1. TiTaIn2 (P4/mmm, #123): r2SCAN meta-GGA N(EF) including spin-orbit coupling 0.45 per eV per atom
2. cubic Hf3N4 (I-43d, #220), N_i center: HSE06 hybrid DFT donor level (+1/0) above Ev 0.56 eV, donor ionization energy (+1/0) 1.39 eV, acceptor ionization energy (0/−1) 0.62 eV, acceptor level (0/−1) below Ec 1.33 eV
3. NaPbBi (Cmc21): r2SCAN+rVV10 plasma frequency 3.02 eV, vF,rms 7.51 ×10⁵ m/s, ρλ 41.3 ×10⁻¹⁶ Ω m², smallest principal plasma frequency 1.96 eV, ωp,max 3.75 eV, product of bulk resistivity and mean free path (ρ0λ) along the optimal axis 27.9 ×10⁻¹⁶ Ω m²
4. RaAgSCl (P4/nmm, #129): r2SCAN meta-GGA ΘD (elastic) 170.9 K
5. RhSn2 (Cmce, #64), at 600 K: r2SCAN meta-GGA (remark: metallic, and in good metals electrons carry most of the heat; the lattice part leaves out scattering by electrons, so may be too high) phonon thermal conductivity along the a axis 1.8 W/(m K), lattice thermal conductivity κl in the b direction 2.0 W/(m K), c-axis phonon thermal conductivity kph 2.0 W/(m K)
6. BaAg6As2 (P4/mmm, #123): r2SCAN meta-GGA dNN(Ag–As) 2.66 angstrom, closest Ag–Ag contact distance 2.87 angstrom, dNN(Ba–As) 3.49 angstrom
7. chalcopyrite MgSnSb2: r2SCAN meta-GGA ordinary index of refraction no (E ⊥ c) 3.408, refractive index for light polarized along the c axis 3.525
8. InAl2P3 (Cc): r2SCAN meta-GGA P rms displacement from equilibrium along a, ⟨u_a²⟩^(1/2), at 298 K 0.084 angstrom, root mean square displacement (RMSD) of P along the crystallographic b axis at 298 K 0.084 angstrom, u_rms of P along c at 298 K 0.085 angstrom
9. I-42d CuGaS2(110) on F-43m ZnTe(110): r2SCAN+rVV10 with HSE06 band edges barrier height for holes going from CuGaS2 to ZnTe -0.156 eV, barrier height for electrons going from ZnTe to CuGaS2 -0.00590 eV
10. luzonite-type InGa3P4, In hopping between interstitial positions, ion charge: 3, path: the easiest: HSE06 on a learned potential's paths migration energy 0.92 eV
11. matlockite-structured LaOBr(001) covered by Ir(001): r2SCAN+rVV10 (remark: this method failed a lab check: a work of adhesion's change between two substrates) work of separation 0.72 J/m^2, W_adh (upper limit 2 × metal surface energy) 0.72 J/m^2, Young contact angle θY 143 degrees
12. Tm2CuB4O10 (P21/c): r2SCAN meta-GGA average volume per atom 8.8 Å³/atom; vs measured: volume 8.90 Å³/atom (diffraction)
13. Ca3ZnIn2 (Cmmm, #65): r2SCAN meta-GGA bulk modulus B0 37 GPa
14. Ba7Mg2Nb6O24 (R-3m, #166): HSE06 hybrid DFT calculated density 6.03 g/cc, E_compound − E_competing phases 38 meV/atom
15. tetragonal YC2 (I4/mmm), +2% biaxial strain in the (001) plane, other dimensions held: HISS wavenumber of the lowest-lying optical phonon at the Brillouin zone centre (negative if imaginary) 304.0 cm-1
16. MgCrBO4 (Pnma, #62): r2SCAN+U TCW -96 K
17. LaScMoO6 (P312, #149), free holes: HSE06 + spin-orbit coupling maximum S²σ/τ at 300 K 17 ×10¹⁰ W/(m K² s), maximum S²σ/τ at 600 K 26 ×10¹⁰ W/(m K² s), maximum S²σ/τ at 900 K 31 ×10¹⁰ W/(m K² s)
18. CuGeSiP3 (Cm, #8), -2.25% biaxial strain in the (100) plane: HSE06 hybrid DFT DOS near EF (about ±0.4 eV) 0.073 states/eV per atom
19. CaPd4Sb2 (P42/mnm, #136): r2SCAN meta-GGA average Bader volume of Ca 14.2 Å³, average Bader volume of Pd 18.9 Å³, average Bader volume of Sb 23.4 Å³
20. amorphous antimony-tellurium-selenium (40 at.% Sb, 24 at.% Te and 36 at.% Se): r2SCAN+rVV10 (remark: a learned potential made the glass) mass density (ρ) 5.499 g/cc, modulus of elasticity 18.2 GPa, ⟨CN⟩ 2.59, average nearest-neighbor bond length 2.750 angstrom, ΔEf -0.112 eV/atom
21. Bi2Ti4O11 (C2/c), holes: HSE06 + spin-orbit coupling Seebeck coefficient α for a doping density of 1e+18/cm³ at 300 K 644 μV/K, Seebeck coefficient α for a doping density of 1e+19/cm³ at 300 K 446 μV/K, Seebeck coefficient α for a doping density of 1e+20/cm³ at 300 K 248 μV/K, Seebeck coefficient α for a doping density of 1e+21/cm³ at 300 K 71 μV/K
22. ZrNbP (Pnma, #62): r2SCAN meta-GGA dNN(Nb–P) 2.55 angstrom, dNN(Zr–P) 2.72 angstrom
23. SrIn2O4 (Ama2, #40), +1.5% biaxial strain in the (001) plane: PET-OMAD-S+D3(BJ) (machine-learned potential) E_strain 2.642 meV/atom, mean in-plane stress (negative in compression) 1.641 GPa
24. HfPdAu (P4/nmm, #129): r2SCAN meta-GGA ρ × λ (worst axis) 23.8 ×10⁻¹⁶ Ω m²
25. TiSnO3 (P21/m), interstitial Ti: r2SCAN+rVV10 with HSE06 band edges (remark: further charges may be stable) transition level (+4/+3) above Ev 1.23 eV, transition level (+4/+3) below Ec 1.85 eV, triple donor level (+3/+2) above Ev 1.68 eV, triple donor level (+3/+2) below Ec 1.40 eV, double donor level (+2/+1) above Ev 2.68 eV
26. Co3PdTe8 (C2/m), +1.6% uniaxial strain along [010], other dimensions held: r2SCAN meta-GGA calculated band gap 0.00 eV
27. Cs2LiSbCl6 (Fm-3m, #225): MS1 calculated minimum direct band gap 3.544 eV
28. Ba3CoO5 (I4/mcm, #140): HSE06 hybrid DFT calculated minimum direct band gap 2.07 eV
29. YTaNi2Sn2 (Pmn21): r2SCAN meta-GGA electron effective mass m* 0.64 m₀
30. Ag5F7 (P-1, #2): r2SCAN meta-GGA average partial charge on silver by Bader partitioning 0.97 e, average partial charge on fluorine by Bader partitioning -0.70 e
31. Rb3LaDy2Te6 (C2/m): r2SCAN+rVV10 rubidium 4p occupation number per atom 6.0, centroid of the occupied Rb 4p PDOS (E_VBM = 0) -11.04 eV, lanthanum 5d occupation number per atom 1.8, lanthanum 4f occupation number per atom 0.2, centroid of the occupied La 4f PDOS (E_VBM = 0) -0.90 eV, dysprosium 5d occupation number per atom 1.8
32. Ba2ZnAs2 (Ibam, #72), at 600 K: r2SCAN+rVV10 frequency ω at which the normalized cumulative κL of 100 nm grains reaches 50% 39 cm-1, frequency ω at which the normalized cumulative κL of 100 nm grains reaches 90% 98 cm-1